First-principles data

Ti<sub>2</sub>V<sub>3</sub>CN<sub>4</sub> (space group P-6m2), on the lattice of Ti2Nb3CN4
functional: r²SCAN
electronic density of states near the Fermi level (within about 0.2 eV): 0.504 states/eV per atom
electron spin polarization in an energy window around E<sub>F</sub>: 34.72 %
largest local magnetic moment (spin contribution): 0.462 μB

AgGa<sub>2</sub>Al<sub>3</sub> intermetallic (space group C2/m), (010) slab, 13.0 Å film
functional: HSE
electronic density of states near the Fermi level (within about 0.2 eV): 0.311 states/eV per atom

TaPd<sub>3</sub> intermetallic (space group I4/mmm), on the lattice of TaNi3
functional: r²SCAN
electronic density of states near the Fermi level (within about 0.2 eV): 0.269 states/eV per atom
avg. Fermi velocity v<sub>F</sub>: 6.621 10⁵ m/s
Drude plasma energy ħω_p averaged over directions: 5.312 eV
basal-plane Drude plasma energy ħω_p: 5.576 eV
Drude plasma energy ħω_p along the c axis: 4.741 eV
directionally averaged resistivity–mean free path product: 13.02 10⁻¹⁶ Ω m²

SrCuGe3 (space group I4mm)
functional: r²SCAN
electronic density of states near the Fermi level (within about 0.2 eV): 0.208 states/eV per atom

Mn2AlB2 MAB phase (space group Cmmm), +2.4% biaxial strain in the (001) plane, other dimensions held
functional: TASK
electronic density of states near the Fermi level (within about 0.2 eV): 0.436 states/eV per atom
electron spin polarization in an energy window around E<sub>F</sub>: -51.59 %
largest local magnetic moment (spin contribution): 2.745 μB
experiment: unstrained Mn2AlB2 (Cmmm): ordered moment 0.71 μB (for Mn, at 1.6 K, by neutron diffraction)

V<sub>6</sub>Pd<sub>2</sub>CuAu intermetallic (space group Amm2)
functional: r²SCAN+SOC
electronic density of states near the Fermi level (within about 0.2 eV): 0.801 states/eV per atom

Hg<sub>4</sub>SeS<sub>3</sub> (space group Cmmm), on the lattice of Pb4SeS3
functional: vdW-DF-cx
electronic density of states near the Fermi level (within about 0.2 eV): 0.626 states/eV per atom

cubic Laves phase ZrCo<sub>2</sub>, -0.8% uniaxial strain along [001]
functional: GGA-PBEsol
electronic density of states near the Fermi level (within about 0.2 eV): 1.229 states/eV per atom
Drude plasma energy ħω_p averaged over directions: 3.887 eV
basal-plane Drude plasma energy ħω_p: 3.889 eV
Drude plasma energy ħω_p along the c axis: 3.883 eV
directionally averaged resistivity–mean free path product: 8.295 10⁻¹⁶ Ω m²
ρ<sub>0λ</sub> within the basal plane: 8.279 10⁻¹⁶ Ω m²

manganese cobalt boride (MnCoB<sub>2</sub>) (space group Pmc2<sub>1</sub>)
functional: HSE
remark: doubtful: it relaxed to a cell whose proportions differ from the given one's by over 8%
electronic density of states near the Fermi level (within about 0.2 eV): 0.219 states/eV per atom
electron spin polarization in an energy window around E<sub>F</sub>: 14.52 %
largest local magnetic moment (spin contribution): 3.460 μB

ScRuNiIn intermetallic (space group F-43m)
functional: DFT-LDA
electronic density of states near the Fermi level (within about 0.2 eV): 0.332 states/eV per atom
avg. Fermi velocity v<sub>F</sub>: 3.780 10⁵ m/s
arithmetic mean of the Voigt and Reuss shear moduli: 68.41 GPa
E<sub>Hill</sub>: 181.0 GPa
elastic modulus C<sub>11</sub>: 234.4 GPa
elastic modulus C<sub>12</sub>: 138.7 GPa

zirconium tungsten titanium carbide (ZrW<sub>2</sub>TiC<sub>4</sub>) (space group C2/m), +2.4% biaxial strain in the (001) plane
functional: GGA-PBEsol
electronic density of states near the Fermi level (within about 0.2 eV): 0.333 states/eV per atom
strain energy per atom: 22.60 meV atom⁻¹
average in-plane stress (tensile positive): 13.68 GPa

TiCu<sub>7</sub> intermetallic (space group Fm-3m), on the lattice of TiIr7
functional: r²SCAN+rVV10
electronic density of states near the Fermi level (within about 0.2 eV): 0.783 states/eV per atom
electron spin polarization in an energy window around E<sub>F</sub>: 46.72 %

Nb<sub>3</sub>Ag intermetallic (space group Pm-3n)
functional: rSCAN
electronic density of states near the Fermi level (within about 0.2 eV): 1.425 states/eV per atom

NiAs-type TiSe (space group P63/mmc), -1% biaxial strain in the (11-20) plane
functional: r²SCAN+rVV10
electronic density of states near the Fermi level (within about 0.2 eV): 0.602 states/eV per atom
avg. Fermi velocity v<sub>F</sub>: 2.428 10⁵ m/s
strain energy per atom: 2.360 meV atom⁻¹
average in-plane stress (tensile positive): -2.158 GPa

titanium tantalum antimonide (Ti<sub>2</sub>TaSb) (space group P4/mmm), (110) slab, 9.7 Å film
functional: r²SCAN
electronic density of states near the Fermi level (within about 0.2 eV): 0.816 states/eV per atom

vanadium aluminum carbide (V<sub>2</sub>AlC) (space group P6<sub>3</sub>/mmc), on the lattice of Ta2AlC
functional: GGA-PBEsol
electronic density of states near the Fermi level (within about 0.2 eV): 0.730 states/eV per atom

rutile-type RuO<sub>2</sub>, +0.5% uniaxial strain along [100]
functional: r²SCAN
electronic density of states near the Fermi level (within about 0.2 eV): 0.508 states/eV per atom
Drude plasma energy ħω_p averaged over directions: 3.417 eV
directionally averaged resistivity–mean free path product: 13.87 10⁻¹⁶ Ω m²
strain energy per atom: 0.081 meV atom⁻¹
σ<sub>uniaxial</sub> (tensile > 0): 0.470 GPa
experiment: unstrained RuO2 (P42/mnm): plasma energy 5.22 eV (Drude term of Drude-Lorentz fit, bulk)

RuCu<sub>3</sub>Ga<sub>5</sub> intermetallic (space group I-4m2), at 20 GPa
functional: r²SCAN
remark: doubtful
electronic density of states near the Fermi level (within about 0.2 eV): 0.366 states/eV per atom

Gd2AgZn (space group P4/mmm), (110) surface, 7.6 Å film
functional: GGA-PBEsol
electronic density of states near the Fermi level (within about 0.2 eV): 1.400 states/eV per atom
electron spin polarization in an energy window around E<sub>F</sub>: -21.93 %
largest local magnetic moment (spin contribution): 7.104 μB

Pt<sub>4</sub>Ru<sub>5</sub> intermetallic (space group I4/mmm)
functional: r²SCAN
remark: doubtful: the k-mesh, or the interpolation on it, may be too coarse
electronic density of states near the Fermi level (within about 0.2 eV): 1.137 states/eV per atom

Sc4TiSb5, (001) film, about 14 Å thick ({100} on the underlying cubic axes), with La for the outermost Sc
functional: GGA-PBEsol
electronic density of states near the Fermi level (within about 0.2 eV): 0.450 states/eV per atom

Ti<sub>4</sub>CdC<sub>2</sub>P (space group P-6m2), on the lattice of Ti4InC2P
functional: OFR2
electronic density of states near the Fermi level (within about 0.2 eV): 0.586 states/eV per atom

Au<sub>3</sub>In<sub>5</sub>Sn intermetallic, film, in (010) orientation,, about 14 Å thick ({110} on the underlying cubic axes)
functional: r²SCAN
electronic density of states near the Fermi level (within about 0.2 eV): 0.384 states/eV per atom

CoPt2Ni4, (100) film, about 8 Å thick (on the ordered crystal's own axes)
functional: r²SCAN
electronic density of states near the Fermi level (within about 0.2 eV): 0.891 states/eV per atom
electron spin polarization in an energy window around E<sub>F</sub>: -66.61 %
largest local magnetic moment (spin contribution): 2.119 μB

MgY<sub>2</sub> intermetallic (space group Cmcm), (001) slab, 8.1 Å film
functional: GGA-PBEsol
electronic density of states near the Fermi level (within about 0.2 eV): 1.506 states/eV per atom

YPd2Sn2 (space group I4/mmm), on the lattice of YPd2Ge2
functional: AM05
electronic density of states near the Fermi level (within about 0.2 eV): 0.431 states/eV per atom

Zr<sub>3</sub>S<sub>4</sub>Te<sub>2</sub> (space group P3m1)
functional: v2-sregTM
electronic density of states near the Fermi level (within about 0.2 eV): 0.244 states/eV per atom

W<sub>4</sub>Mo<sub>3</sub> intermetallic (space group R-3m)
functional: HSE
electronic density of states near the Fermi level (within about 0.2 eV): 0.362 states/eV per atom

hafnium palladium silicide (HfPdSi<sub>2</sub>) (space group Pmc2<sub>1</sub>), (010) slab, 20.9 Å film
functional: DFT-LDA
electronic density of states near the Fermi level (within about 0.2 eV): 0.581 states/eV per atom

SrCu<sub>2</sub>Sn<sub>2</sub> intermetallic (space group C2/m)
functional: SG4
electronic density of states near the Fermi level (within about 0.2 eV): 0.394 states/eV per atom

Cs2IrF6 (space group Fm-3m), +2% biaxial strain in the (111) plane
functional: r²SCAN
remark: doubtful
electronic density of states near the Fermi level (within about 0.2 eV): 0.913 states/eV per atom
strain energy per atom: 0.710 meV atom⁻¹

Ba<sub>2</sub>NiHg intermetallic (space group R3m)
functional: r²SCAN
electronic density of states near the Fermi level (within about 0.2 eV): 0.852 states/eV per atom
avg. Fermi velocity v<sub>F</sub>: 3.063 10⁵ m/s